Q: What does r²SCAN and r²SCAN+rVV10 give for monoclinic RbSb2 (C2/m)?
A: The static permittivity is 10.8.

Q: What does DFT-r2SCAN give for monoclinic ScCaB3O7 (P21)?
A: The static permittivity is 9.9.

Q: What does DFT-r2SCAN give for orthorhombic Na2GeO3 (Cmc21)?
A: The static permittivity is 5.7.

Q: What does DFT-r2SCAN give for monoclinic La4Se3SCl4 (Pm) ((001) biaxial strain, ε = -1.2%)?
A: The static permittivity is 18.2.

Task: estimate the r²SCAN+U and PBEsol+U result for triclinic MoWFe2Sr4O12 (P-1).
Answer: static permittivity 36.4

Q: What does DFT-r2SCAN give for low-temperature WLa2O6?
A: The static permittivity is 35.1.

Q: What does DFT-PBEsol give for rhombohedral HfZnO3 (R-3)?
A: The static permittivity is 20.9.

Task: estimate the r²SCAN+D4 result for rhombohedral NaHF2 (R-3m).
Answer: static permittivity 5.1

Task: estimate the DFT-PBEsol result for tetragonal ZnAgPS4 (I-4).
Answer: static permittivity 9.1

Task: estimate the r²SCAN and r²SCAN+rVV10 result for tetragonal Ba2GeTe2F2 (P-4m2).
Answer: static permittivity 16.2

In experiments on unstrained Li3N (P6/mmm), the static permittivity is 6 (along c, infrared reflectivity).
Q: What does DFT-PBEsol give for hexagonal Li3N (P6/mmm) ((0001) biaxial strain, ε = -1.2%)?
A: The static permittivity is 10.7.

When AlN (P63mc) is measured, the static permittivity is 9.1 (zero frequency).
Q: What does DFT-PBEsol give for rhombohedral AlN (R3m)?
A: The static permittivity is 8.6.

Experiment gives ZnP2 (P21/c) a static permittivity of 10.1 (along b).
Q: What does DFT-r2SCAN give for beta-ZnP2?
A: The static permittivity is 10.1.

Q: What does DFT-r2SCAN give for tetragonal Cr2CaSrO8 (I-4m2)?
A: The static permittivity is 8.1.

Task: estimate the DFT-r2SCAN result for rhombohedral PbMgF6 (R-3) (at the lattice parameters of CdPbF6).
Answer: static permittivity 5.8

Task: estimate the r²SCAN and r²SCAN+rVV10 result for SrCaAs2 (P-62m).
Answer: static permittivity 11.8

Q: What does r²SCAN and r²SCAN+rVV10 give for Ba(PF6)2 (P-4m2)?
A: The static permittivity is 3.9.

Task: estimate the DFT-r2SCAN result for HgZnS2 (Pmn21).
Answer: static permittivity 13.9

Task: estimate the DFT-r2SCAN result for orthorhombic ZnBaF4 (Cmc21).
Answer: static permittivity 12.1

Task: estimate the DFT-r2SCAN result for tetragonal MgAg2GeS4 (I-4).
Answer: static permittivity 8.2

Task: estimate the DFT-r2SCAN result for triclinic SrBaSi4O4N4 (P1).
Answer: static permittivity 10.7

Task: estimate the DFT-PBEsol result for Rb5CuO2Te (P4/mmm) (remark: doubtful).
Answer: static permittivity 8.4

Q: What does DFT-r2SCAN give for MgZn7O8 (P3m1)?
A: The static permittivity is 8.5.

Task: estimate the DFT-r2SCAN result for orthorhombic Ag3PS4 (Pmn21) (+1% (100) biaxial strain, out-of-plane dimension fixed).
Answer: static permittivity 9.4

Q: What does DFT-PBEsol give for orthorhombic TeS2 (Fdd2)?
A: The static permittivity is 29.6.

Task: estimate the DFT-PBEsol result for rhombohedral ordered CaTe0.25Se0.75 (R-3m) (at the lattice parameters of Sr4TeSe3).
Answer: static permittivity 19.0

Q: What does DFT (LDA) give for zinc-blende MgSe (F-43m) (+3% biaxial strain in the (001) plane)?
A: The static permittivity is 7.3.

Q: What does r²SCAN and r²SCAN+rVV10 give for rhombohedral ZnMgTeSe (R3m)?
A: The static permittivity is 8.4.

Task: estimate the DFT-r2SCAN result for rhombohedral ordered Ga0.5Al0.5P (R3m).
Answer: static permittivity 10.5

In experiments on unstrained ZnSe (zincblende, F-43m), the static permittivity is 9.2.
Q: What does DFT-r2SCAN give for zinc-blende ZnSe (F-43m) (+0.75% uniaxial strain along [110])?
A: The static permittivity is 9.5.

Q: What does r²SCAN and r²SCAN+rVV10 give for Sr2ZnAs2 (Cmc21)?
A: The static permittivity is 16.4.

Q: What does DFT-PBEsol give for In2P2S2Te5Se (P1) (+0.5% uniaxial strain along [010]) (remark: doubtful)?
A: The static permittivity is 19.6.